Computed values

compound	space group	method	bulk modulus [GPa]	observed
Ba	Fm-3m	DFT-PBEsol	8	Ba (Im-3m): bulk modulus 9.3 GPa (quoted experiment)